At the HSE06 level, Tl2PdF4 [C2/m] shows a calculated direct gap Eg^dir of 3.63 eV, a calculated fundamental gap including spin–orbit effects of 3.32 eV and a calculated direct gap Eg,dir with spin-orbit coupling included of 3.59 eV. At the HSE06 level, HfTa2ON4 [Cmcm] shows a calculated direct gap Eg^dir of 3.23 eV and a calculated fundamental gap including spin–orbit effects of 2.73 eV. At the r²SCAN level, CaGeP [P21/m] shows a calculated direct gap Eg^dir of 0.24 eV. At the HSE06 level, rhombohedral LaGaSe2 [R-3m, no. 166] shows a calculated direct gap Eg^dir of 2.19 eV. At the HSE06 level, orthorhombic Hg4SeS3 [Pmn2_1, no. 31] shows a calculated direct gap Eg^dir of 0.30 eV, a calculated fundamental gap including spin–orbit effects of 0.28 eV and a calculated direct gap Eg,dir with spin-orbit coupling included of 0.28 eV. At the r²SCAN level, RbCuZrS3 [Cmcm] (no spin) shows a calculated direct gap Eg^dir of 0.85 eV. When RbCuZrS3 (Cmcm) is measured, the band gap is 1.44 eV (diffuse reflectance). At the HSE06 level, NaLaCdBr6 [P-31c] shows a calculated direct gap Eg^dir of 4.59 eV and a calculated fundamental gap including spin–orbit effects of 4.50 eV. At the r2SCAN+rVV10 level, triclinic GeS3 [P1, no. 1] shows a calculated direct gap Eg^dir of 2.77 eV. At the HSE06 level, monoclinic Ba2AmWO6 [C2/m, no. 12] shows a calculated direct gap Eg^dir of 0.96 eV. At the r²SCAN level, rhombohedral Mn3MoO6 [R3, no. 146] shows a calculated direct gap Eg^dir of 0.89 eV. At the r2SCAN+rVV10 level, C12H15N5O3 [P-1] shows a calculated direct gap Eg^dir of 3.25 eV. At the HSE06 level, monoclinic Na2RuO4 [P2_1/c, no. 14] shows a calculated direct gap Eg^dir of 2.45 eV.